formula & symmetry & case & theory & remark & static k value & measured \\
\hline
tetragonal AgCd2AlSe4 & I-42m, No. 121 & - & r²SCAN and r²SCAN+rVV10 & - & 9 & - \\
Ca3ZrSi2O9 & P21/c & - & PBE & - & 13 & static permittivity = 10.6 (cuspidine, ceramic, microwave frequency) \\
tetragonal CoSnTa2O8 & P-42_1m, No. 113 & - & r²SCAN+U, with HSE06's ε∞ & - & 26 & - \\
tetragonal Ba9Ge4O & I4/m, No. 87 & - & r2SCAN & - & 41 & - \\
hexagonal BaBr2 & P-62m & +1.5% uniaxial strain along [1-100] & PBEsol & - & 12 & - \\
KSb2 & C2/m & - & r²SCAN and r²SCAN+rVV10 & - & 18 & - \\
monoclinic Ba2VOF6 & Cc, No. 9 & - & r²SCAN+U and HSE06 & - & 10 & - \\
rhombohedral SrCdSn2O6 & R3, No. 146 & - & r²SCAN+D3(BJ)-ATM & - & 11 & - \\
8H-ZnS & P6_3mc, No. 186 & - & PBEsol & - & 9 & ZnS (F-43m): static permittivity = 8.9 (300 K, oscillator fit to infrared reflectivity) \\
Ca2NiTe4O10Cl2 & P-1 & - & r²SCAN+U and HSE06 & - & 15 & - \\
Mg2CdZnTe2Se2 & Pmm2 & - & PBEsol & doubtful & 9 & - \\
Cd2HfZrN4 & P2/m & - & r2SCAN & - & 72 & - \\